Calculated properties

Task: estimate the r2SCAN result for the (11-20) face of trigonal Mg18 O1 S18 Se17 Zn18 in #156.
Answer: surface ionization energy 6.2 eV

Task: estimate the r2SCAN result for the (0 1 1) face of beta-CaAlF5 (outermost layer F, subsurface 2 F and Al).
Answer: filled surface states above valence top 0.46 eV, empty surface states below conduction bottom 0.59 eV and tensile surface stress averaged over directions 1.2 N/m

Task: estimate the r²SCAN+rVV10 with HSE06 band edges result for an O_I center in alpha-BeI2 in #72 (remark: further charges may be stable).
Answer: zero phonon line (electron capture at charge 0) 2.92 eV, relaxation energy (electron capture at charge 0) 0.97 eV, mean phonon energy (electron capture at charge 0) 49 meV, lower bound on the Huang Rhys factor (electron capture at charge 0) 19.9, classical barrier to nonradiative capture (electron capture at charge 0) 0.98 eV and emission peak if radiative (electron capture at charge 0) 1.95 eV

Task: estimate the r²SCAN+U result for M2-phase VO2.
Answer: bulk modulus 218 GPa
When VO2 (C2/m) is measured, the bulk modulus is 129.1 GPa (nanostructure, X-ray diffraction in a diamond anvil cell).

Task: estimate the PBEsol result for the (10-11) face of rhombohedral Hf4C3 (hafnium carbide) in #166 (14.1-Å-thick slab).
Answer: density of states within about 0.2 eV of the Fermi level 0.590 states/eV per atom

Task: estimate the Boltzmann equation in the hybrid HSE06 result for monoclinic ScV2O6 (scandium vanadium oxide) in #8 (temperature: 300).
Answer: mean width of the phonons, as a share of their frequency, at 300 K by the Boltzmann equation in HSE06 4.40 % and share of the lattice thermal conductivity that is tunnelling between modes at 300 K by the Boltzmann equation in HSE06 17.43 %

Q: What does r²SCAN+U give for tetragonal Fe1 Mn1 O6 Sb1 in #102?
A: The mean phonon frequency (Mn) is 336 cm-1, the mean phonon frequency (Fe) is 254 cm-1, the mean phonon frequency (Sb) is 234 cm-1 and the mean phonon frequency (O) is 474 cm-1.

Q: What does PBEsol, with HSE06's band energies give for chalcopyrite-type NaPN2?
A: The acoustic phonons' share of the electrons' resistance, to the nearest 5% is 20 %, the momentum relaxation time of electrons is 22 fs, the electron mobility from full matrix elements, along the best axis is 45 cm²/(V s), the size of the Seebeck coefficient with 10¹⁸ electrons per cm³, by that model is 440 μV/K, the electrons' density-of-states mass on HSE06's bands is 0.89 mₑ and the electron mobility in the basal plane, where the crystal is tetragonal, trigonal or hexagonal is 45 cm²/(V s).

Task: estimate the r²SCAN+rVV10 result for triclinic C20H15NO3 in #2.
Answer: nearest neighbours (H–O) 1.01 Å, nearest neighbours (C–H) 1.08 Å, nearest neighbours (C–O) 1.23 Å, nearest neighbours (C–N) 1.34 Å and nearest neighbours (C–C) 1.37 Å

Q: What does r2SCAN give for monoclinic Ba3Y2P4 (barium yttrium phosphide) in #15?
A: The calculated band gap is 0.8 eV.

Q: What does PBEsol give for monoclinic Ag-Cu-Al compound Ag2Cu3Al5 in #8 (biaxially strained by -0.8% in the (100) plane)?
A: The volume is 15 Å³ per atom.

Task: estimate the r2SCAN result for monoclinic Ti-Ta-Nb compound TiTa3Nb in #12.
Answer: nearest neighbours (Ti–Ti) 2.78 Å, nearest neighbours (Ta–Nb) 2.82 Å, nearest neighbours (Ta–Ta) 2.82 Å and nearest neighbours (Ti–Ta) 2.84 Å

Task: estimate the r2SCAN result for cubic Fe-Cu-Al compound FeCuAl2 in #225.
Answer: magnetic moment 0.0 μB per atom

Task: estimate the HSE06 result for hexagonal Al4 C4 Si1 in #186 (ε_[0001] = +2%, uniaxial).
Answer: volume 11 Å³ per atom
When unstrained Al4 C4 Si1 (P63mc) is measured, the volume is 11.20 Å³/atom (298 K, diffraction).

Q: What does r2SCAN give for F on O's site next to a vacancy of Sn in rutile SnO2 in P42/mnm (remark: the host may rearrange around F_O–v_Sn(0); F_O–v_Sn can rearrange into a lower defect; the host may rearrange around v_Sn(-1); v_Sn can rearrange into a lower defect)?
A: The binding energy (positive if they attract) (F_O(+1) + v_Sn(-1) → F_O–v_Sn(0)) is 1.84 eV.

Task: estimate the r2SCAN result for tetragonal Y-Mg-Pd compound YMg2Pd9 in #123.
Answer: volume 16 Å³ per atom

Q: What does PBEsol give for n = 3 Ruddlesden–Popper Sr4Ti3O10 (biaxially strained by -0.5% in the (001) plane)?
A: The lowest optical phonon at the zone centre (negative if imaginary) is 69.27 cm⁻¹, the mean electronic relative permittivity is 5.662, the long-wavelength refractive index (mean over directions) is 2.380 and the birefringence (extraordinary less ordinary index) is -0.056.
Measurements on unstrained Sr4Ti3O10 (I4/mmm) find an electronic permittivity of 4.7 (powder, infrared reflectivity fit).

Task: estimate the r²SCAN+rVV10 result for Ba2GaAsN in P21/m.
Answer: states at the Fermi level 0.38 per eV per atom

Task: estimate the r2SCAN result for Hf2CoCu in P4/mmm.
Answer: volume 16 Å³ per atom

Task: estimate the r2SCAN result for monoclinic Cu2 Ge1 Se1 Te2 in #9.
Answer: bulk modulus 58 GPa

Task: estimate the r2SCAN result for orthorhombic Ba-Au-Zn compound Ba4AuZn3 in #25.
Answer: resistivity times mean free path along worst axis 47.6 ×10⁻¹⁶ Ω m²

Q: What does r2SCAN give for hexagonal Y-Ni-Zn compound YNi2Zn3 in #191?
A: The shear modulus is 54.7 GPa, the Young's modulus is 142 GPa, the Poisson ratio is 0.30, the density is 7.41 g/cm³, the hydrostatic bulk modulus is 119 GPa and the universal anisotropy index is 0.05.

Task: estimate the HSE06 result for Cs2BaPb2S4 in C2/m.
Answer: calculated least direct gap 1.98 eV, calculated band gap with spin-orbit coupling 1.80 eV and calculated least direct gap with spin-orbit coupling 1.85 eV

Q: What does r2SCAN give for triclinic Cs1 F6 H1 Rh1 in #2?
A: The volume is 16 Å³ per atom.